Computed values

F-43m SiC(100) on Fd-3m Ge(100), fit 2 | r2SCAN+rVV10 | shortest interatomic distance across the interface 1.99 Å
K2CaHgCl6 (R3) | r2SCAN+rVV10 | average Bader volume of K 22.8 Å3 | average Bader volume of Ca 12.9 Å3 | average Bader volume of Hg 19.5 Å3 | average Bader volume of Cl 33.9 Å3
(10-11) Hf2Ru3Sb2 surface (R3m), Sb termination above Ru, Hf, Ru, Sb and Ru, from the bulk band edges | HSE | CBM depth below vacuum 3.22 eV
(010) Sr2InTaO6 surface (P21/c), O termination above O and SrO | r²SCAN | occupied surface-state energy referenced to the valence band top 0.94 eV | offset of the empty surface band minimum below the bulk CBM 0.82 eV | mean tensile surface stress (τ_11 + τ_22)/2 0.7 N/m
high-pressure δ-V2O5, substitutional nitrogen on the oxygen site (N_O) (site 1 of 3), x_N = 3.33% | HSE | calculated largest eigenvalue gap in the neighborhood of the Fermi level 2.033 eV | calculated energy of the lowest unoccupied state relative to the highest occupied state 2.033 eV | net spin magnetization integrated over the cell 1 μB | largest local magnetic moment (spin contribution) 0.823 μB; vs lab value: undoped V2O5 (Pmmn): band gap = 2.1 eV
Cr2CoGa (P4mm) | r²SCAN | magnetic moment per atom 0.04 Bohr magnetons per atom
Ag3Sn2Ge3P6 (I-43m) | HSE06 with spin–orbit coupling | intrinsic σ/τ at 300 K 0.00078 ×10¹⁸ per Ω m s | intrinsic σ/τ at 600 K 0.18 ×10¹⁸ per Ω m s | intrinsic σ/τ at 900 K 1.2 ×10¹⁸ per Ω m s
L12 FePt3 (Pm-3m) | EAM (force field) (remark: not the ground state) | V/N 13.9 Å³/atom; vs lab value: volume = 14.42 Å³/atom (diffraction)
MgGa12Al7 (R-3) | r²SCAN | partial DOS of Ga 4s states at E_F per eV and Ga atom 0.10 | partial DOS of Ga 4p states at E_F per eV and Ga atom 0.27 | partial DOS of Al 3p states at E_F per eV and Al atom 0.22
LiY2CrO6 (P21/c) | r2SCAN+U | valence band effective density of states N_v at 300 K 2.4e+20 cm⁻³ | energy separation to the next valence band of the same spin 0.00 eV | E_VBM − E_VBM(opposite spin) 0.53 eV
LaYPt2 (Amm2) | r²SCAN | resistivity–mean free path product along the worst axis 20.9 ×10⁻¹⁶ Ω m²
β-Ga2O3, complex formed by substitutional calcium on the gallium site and a gallium self-interstitial (Ca_Ga–Ga_i) | HSE | association energy (energy cost of separating the pair) for (Ca_Ga–Ga_i)²⁺ formed from Ca_Ga⁻ + Ga_i³⁺ 1.62 eV | association energy (energy cost of separating the pair) for (Ca_Ga–Ga_i)⁰ formed from Ca_Ga⁻ + Ga_i⁺ 0.77 eV